| compound | space group | system | theory | remark | average volume per atom [Å³ per atom] | experiment |
|---|---|---|---|---|---|---|
| Mg3Te2S | Cm | - | r2SCAN+D3(BJ) | - | 29.5 | - |
| Sn₂Au₃Sb₂ | C2/m | - | r2SCAN+rVV10 | - | 24.5 | - |
| anatase TiO₂ | I4₁/amd | uniaxial strain ∥ [001]: -0.8% | DFT-PBEsol | - | 11.3 | unstrained TiO2 (I41/amd): volume = 11.35 Å³/atom (298 K, diffraction) |
| ordered BiIn₀.₅Ga₀.₅CO | P3m1 | - | DFT-PBEsol | - | 15.7 | - |
| ordered PbNb₀.₅Ta₀.₅O₃ | P4/mmm | - | DFT-PBEsol | - | 13.2 | - |
| SnCaTe₂ | P4/mmm | -1.5% equibiaxial strain in (001) | PET-OMat-S (machine-learned potential) | - | 32.1 | - |
| In₄AuMg₅ | P4/mmm | - | DFT-r2SCAN | - | 21.7 | - |
| Ta₆CN₂ | P312 | - | DFT (LDA) | - | 13.0 | - |
| AuLa₃N₃ | P4/mmm | - | MACE-MPA-0 (machine-learned potential) | - | 18.6 | - |
| Sr3TlN | P63/mmc | - | r2SCAN+rVV10 | - | 30.5 | - |
| Ni₂MgO₃ | C2/c | - | DFT-HSE06 | not the ground state | 9.2 | - |
| ordered Si₀.₅Ge₀.₂₅Sn₀.₂₅ | R3m | +0.8% equibiaxial strain in (0001) | DFT-PBEsol | - | 24.2 | - |
| MgBe₃SeTe₃ | R3m | uniaxial strain ∥ [0001]: -1.6% | DFT-r2SCAN | - | 23.5 | - |
| FePd₀.₅Ni₀.₅ | P4/mmm | configurationally random alloy | DFT-r2SCAN | - | 12.5 | - |
| ZnBeS₂ | P4̄m2 | uniaxial strain ∥ [001]: +1.5% | optB88-vdW | - | 17.2 | - |
| AgPd₃ | Pm3̄m | - | DFT-HSE06 | - | 15.5 | - |
| Ge₃Se₄O₂ | P1 | -1.2% equibiaxial strain in (010) | DFT-PBEsol | - | 22.2 | - |
| Ru₂HgRbO₈ | C2/m | - | DFT-r2SCAN | - | 16.3 | - |
| ZnNi₂Sr₂ | R3̄m | - | r2SCAN+rVV10 | - | 26.7 | - |
| Y4ScS7 | Cm | - | DFT-r2SCAN | - | 22.1 | - |
| MnCl₃F₄ | P1̄ | - | r2SCAN+rVV10 | - | 18.2 | - |
| YSiS₃ | R3̄ | - | DFT-r2SCAN | - | 24.8 | - |
| WC-type VN | - | - | AM05 | - | 8.3 | VN (Fm-3m): volume = 8.77 Å³/atom (diffraction) |
| Nb₅Si₃ | I4/mcm | - | revTPSS | - | 15.9 | volume = 15.91 Å³/atom (diffraction) |